Computed values

Formula	Symmetry	System	Theory	Remark	Result	lab value
trigonal Cd1 Hg1 Mg1 Se3	P3m1, trigonal	biaxially strained by -1.6% in the (112̄0) plane	DFT-PBEsol	-	strain-induced change in total energy 3.305 meV atom⁻¹; avg. in-plane stress (+ = tension) -1.134 GPa	-
Sr2Pb	Pnma	-	r²SCAN+rVV10	-	CBM effective mass 0.19 m_0	-
BaHgSbH	P3m1	element: Ba	r²SCAN, harmonic	-	r2SCAN wavenumber of the lowest Γ-point optical phonon (negative when imaginary) 74 1/cm; highest q = 0 phonon frequency from the analytic part of the r2SCAN dynamical matrix 1019 1/cm; r2SCAN minimum phonon frequency ω_min over cell-doubling modes (< 0 if imaginary) 28 1/cm; frequency of the most unstable phonon mode from r2SCAN (negative, or 0 if all modes are stable) 0 1/cm; maximum phonon frequency (r2SCAN) 1133 1/cm; ⟨ω_ph⟩ (r2SCAN) 257 1/cm	-
tetragonal C3 Hf2 Nb2	I4/mmm, tetragonal	-	DFT-PBEsol	-	lowest optical phonon frequency at Γ (imaginary shown as negative) 160.8 1/cm; ab-plane electron-phonon resistivity at 300 K 59.02 μΩ-cm; phonon-limited resistivity along the c axis at 300 K 38.96 μΩ-cm; e-ph coupling constant 0.811; 300 K electron mean free path 2.899 nm	-
Ag2Ti2P2S11	Pnma	-	DFT-HSE06	-	computed E_g (direct) 1.62 eV	-
rhombohedral Br5 Fr4 Tl1	R3̄m, rhombohedral	-	r²SCAN+rVV10	-	crystallographic density D_x 5.32 g cm⁻³; energy relative to competing phases 57 meV atom⁻¹	-
monoclinic Ag1 P2 Sb1 Se6	C2, monoclinic	isolated sheet, 1L	r²SCAN+D3(BJ)	-	energy of cleavage 0.28 J/m^2	-
monoclinic Ge2 Pd1 Pt1 Se2	P2₁, monoclinic	-	r²SCAN, of the electrons alone, at long wavelengths	-	n 4.742; birefringence 0.123	-
tetragonal C3 Si2 Ti1	I4̄m2, tetragonal	biaxially strained by +2% in the (001) plane	DFT-PBEsol	-	ε_⊥ (normal to the (001) plane) -1.767 %	-
PtSeS	P3m1	-	DFT-r2SCAN	-	crystallographic density D_x 7.85 g cm⁻³; energy relative to competing phases 13 meV atom⁻¹; cohesive energy E_c 4.16 eV/atom	-
tetragonal Ba2 Mn1 O6 Ta1	I4/mmm, tetragonal	-	r²SCAN+U	-	ΔH_f -3.08 eV/atom	-
trigonal ordered ZnS₀.₅Se₀.₅	P3m1, trigonal	(0001) in-plane biaxial strain of +1.6%, no out-of-plane cell relaxation	SevenNet-0 (machine-learned potential)	-	strain-induced change in total energy 4.987 meV atom⁻¹; avg. in-plane stress (+ = tension) 2.199 GPa	-
purple gold (AuAl₂)	-	biaxially strained by -0.8% in the (110) plane	DFT-PBEsol	-	average DOS within approximately ±0.2 eV of the Fermi level 0.301 states/eV per atom; average Fermi velocity 10.78 10⁵ m/s; free-carrier plasma energy averaged over all directions 7.648 eV; ρ × λ (directional average) 10.06 10⁻¹⁶ Ω m²; strain-induced change in total energy 1.056 meV atom⁻¹; avg. in-plane stress (+ = tension) -1.294 GPa	-
orthorhombic Br4 Gd2 O2 Sn1	Imm2, orthorhombic	-	r²SCAN+rVV10	-	crystallographic density D_x 6.04 g cm⁻³; cohesive energy E_c 5.01 eV/atom	-
shandite-type Ni3Sn2S2	R-3m	+1.2% uniaxial strain along [0001]	DFT (LDA)	-	computed energy gap 0.00 eV	unstrained Ni3Sn2S2 (R-3m): band gap 0 eV (metallic, no gap)
orthorhombic B6 Cr1 Sc1 Ti1	Pmma, orthorhombic	-	DFT-PBE	-	average volume per atom 8.8 Å^3/atom	-
tetragonal Co1 Mo1 P1	P4/nmm, tetragonal	-	DFT-PBEsol	-	average volume per atom 11.9 Å^3/atom	-
AlB2-type TiB2	P6/mmm	-	DFT-PBE	-	average volume per atom 8.6 Å^3/atom	volume 8.59 Å³/atom (diffraction)
orthorhombic Ba1 N2 Si1	Cmce, orthorhombic	-	DFT-r2SCAN	without LO-TO splitting	top zone-centre optical mode 1077 1/cm	-
trigonal Al1 Li1 P2 Sr1	P3m1, trigonal	-	DFT-HSE06	-	computed E_g (direct) 1.61 eV	-
cubic BaCl2	Fm-3m	-	DFT-PBEsol	-	directionally averaged hole effective mass (harmonic mean) 1.143 m_0; modulus of rigidity (Hill average) 13.14 GPa; Young's modulus (Voigt–Reuss–Hill average) 34.89 GPa; c11 56.60 GPa; c12 22.22 GPa; c44 10.97 GPa	-
rhombohedral C2 Ca1 K2 O6	R3̄m, rhombohedral	-	DFT-r2SCAN	-	frequency of the strongest IR mode between 770 and 1250 cm⁻¹ 852 1/cm; integrated molar absorption coefficient of the strongest IR line from 770 to 1250 cm⁻¹ 112 km/mol per formula unit; volume-normalized sum of IR mode intensities from 770 to 1250 cm⁻¹ 0.83 km/mol per Å³	-
trigonal Al1 Ga2 P3	P3m1, trigonal	-	GW (G0W0 from PBE)	-	computed energy gap 2.15 eV	-
Pb6S5Se	P2/m	(110) surface, 11.1 Å film	BLYP	-	surface electron affinity χ 3.59 eV	-
HfO2	P42/nmc	-	DFT-PBE	-	crystallographic density D_x 10.22 g cm⁻³; cohesive energy E_c 7.63 eV/atom	HfO2 (monoclinic, P21/c): cohesive energy 7.81 eV per atom (atomization enthalpy at 298 K, thermochemical cycle); HfO2 (phase not stated): density 10.108 g/cm³ (X-ray diffraction)
hexagonal La₂O₂S	P3̄m1, trigonal	at a pressure of 16 GPa	rSCAN	doubtful	CBM effective mass 0.92 m_0	-
ZrHfSiO6	P2	at 2 GPa	optB88-vdW	doubtful	directionally averaged hole effective mass (harmonic mean) 2.342 m_0	-
NiMo2S4	P-1	-	DFT-r2SCAN	-	crystallographic density D_x 5.64 g cm⁻³; energy relative to competing phases 74 meV atom⁻¹; cohesive energy E_c 4.73 eV/atom; density of states at the Fermi energy 0.18 per eV per atom	-
MnIn3P3Se	R3m	-	DFT-r2SCAN	-	largest atomic magnetic moment 4.18 Bohr magnetons; magnetization 0.00 T; min(E_non-FM) − E_FM -54 meV per magnetic atom	-
rhombohedral Ti3 W5	R32, rhombohedral	-	DFT-r2SCAN	-	lowest optical phonon frequency at Γ (imaginary shown as negative) 90.88 1/cm	-
MgHfCdB3	P-3m1	-	DFT-r2SCAN	-	ΔH_f -0.57 eV/atom	-
CuTaW2	P4mm	-	EAM (force field)	doubtful: it relaxed to a cell whose proportions differ from the given one's by over 8%	c44 113.8 GPa; Poisson's ratio (Voigt–Reuss–Hill average) 0.300; polycrystalline P-wave velocity 4.534 km s⁻¹; shear sound speed (polycrystalline) 2.425 km s⁻¹; Debye temperature (elastic) 323.2 K	-